DFT results

## La3Au2Si2 in Immm, no. 71
r2SCAN results
crystallographic density Dx: 7.99 g/cm³
cohesive energy per atom: 4.85 eV/atom
total DOS at the Fermi energy: 0.501 per eV per atom

## AlI5 in P6_3/mcm, no. 193
rev-vdW-DF2 results
crystallographic density Dx: 4.32 g/cm³
signed distance to the hull of all other phases (positive above): 167 meV/atom
total DOS at the Fermi energy: 0.89 per eV per atom

## Li2BaSn in Pmmn, no. 59
r²SCAN+rVV10 results
net spin moment: 0.00 μ_B/atom

## LiBiTe2 in Fdd2
r²SCAN+D4 results
calculated band gap Eg: 0.76 eV

## Nb2Si2CN in P4mm
RPBE results
cell volume per atom: 11.8 Å³ per atom

## CoMn2F6 in P2/m
r²SCAN+U results
maximum local moment m_max: 4.29 μ_B
magnetisation μ0M: 0.72 T
energy gain of the FM state over the most stable alternative spin configuration: -14 meV per magnetic atom

## UTaB4 in P6/mmm, no. 191
r2SCAN results
cell volume per atom: 10.1 Å³ per atom

## BAl2P2As in I-4m2, no. 119
PBE+D3 results
lowest optical-branch frequency at the BZ center (negative for an imaginary mode): 97.58 cm⁻¹

## CsLi2LaAs2 in P-3m1, no. 164
r2SCAN results
crystallographic density Dx: 4.39 g/cm³
signed distance to the hull of all other phases (positive above): 5 meV/atom
cohesive energy per atom: 3.33 eV/atom

## K2TlCl3 in Cmmm, no. 65
r²SCAN+rVV10 results
crystallographic density Dx: 4.06 g/cm³
signed distance to the hull of all other phases (positive above): 21 meV/atom
cohesive energy per atom: 3.26 eV/atom

## L11 PtCu in R-3m, no. 166
r2SCAN results
ρ(300 K): 3.3 micro-ohm cm

## AlIrAgCu in P3m1, no. 156
r2SCAN results
ΔHf: -0.14 eV/atom

## LiMnPO4 in I-4
SCAN results
remark: doubtful: it includes the strain energy of another functional's geometry
relative energy vs. the Pnma polymorph: 34.36 meV/atom

## FeCoPt2 in P4/mmm, no. 123
r2SCAN results
maximum local moment m_max: 3.28 μ_B
magnetisation μ0M: 1.28 T
abs(P(EF)): 56 %

## beta-tellurium trioxide
HSE06 results
calculated smallest direct band-gap energy Eg,dir: 2.95 eV

## PtCuBe4 in F222, no. 22
r2SCAN results
ΔHf: -0.32 eV/atom

## Ba3Ti2GeO9 in C2
r2SCAN results
net spin moment: 0.00 μ_B/atom

## ScInO3 in R3c
SCAN results
calculated band gap Eg: 3.60 eV

## GeSi13 in R3
GFN1-xTB (tight binding) results
bulk modulus B: 83 GPa

## ScHfIr8 in P4/m, no. 83
r2SCAN results
ΔHf: -0.49 eV/atom

## CF2 (polytetrafluoroethylene) in Pnma, no. 62
r²SCAN+rVV10 results
cell volume per atom: 10.2 Å³ per atom

## LaScZn2 in P4/mmm, no spin
r2SCAN results
ΔHf: -0.34 eV/atom

## Th3AlC in Pm-3m, no. 221
r2SCAN results
ΔHf: -0.28 eV/atom

## Ca(SCN)2 (calcium thiocyanate) in Pm, no. 6
r2SCAN results
net spin moment: 0.00 μ_B/atom

## PdSbTe in P2_13, no. 198
r2SCAN results
cell volume per atom: 24.1 Å³ per atom
experiment: volume = 23.27 Å³/atom (diffraction)

## RuAl2 in I4/mmm, no. 139
MACE-MPA-0 (machine-learned potential) results
lowest optical-branch frequency at the BZ center (negative for an imaginary mode): 228.5 cm⁻¹

## TiRhAl2 in P4/mmm
r2SCAN results
lowest optical-branch frequency at the BZ center (negative for an imaginary mode): 151.1 cm⁻¹

## Os in P63/mmc
PBE results
bulk modulus B: 408 GPa
experiment: bulk modulus = 418 GPa (hcp)

## epsilon-GaTe in P-6m2, sheet, 2 layers
LDA results
energy of cleavage: 0.19 J/m2

## hexagonal close-packed ruthenium, external pressure of 4.5 GPa
EAM (force field) results
lowest optical-branch frequency at the BZ center (negative for an imaginary mode): 150.8 cm⁻¹

## Zr2CS in R-3m
r2SCAN results
crystallographic density Dx: 6.01 g/cm³
signed distance to the hull of all other phases (positive above): 70 meV/atom
cohesive energy per atom: 6.97 eV/atom
total DOS at the Fermi energy: 0.32 per eV per atom
experiment: Zr2CS (P63/mmc): density = 6.2 g/cm³

## RbLaO2 in R-3m, no. 166
PBEsol results
a-axis lattice constant: 3.711 angstrom
unit-cell parameter c: 19.41 angstrom
crystallographic density Dx: 5.518 g/cm³
average nearest-neighbor distance: 2.576 angstrom
shortest center-to-vertex distance in the O coordination polyhedron: 2.445 angstrom
longest O bond length in the first coordination shell: 2.445 angstrom
experiment: a = 3.739, c = 19.64 Å (diffraction)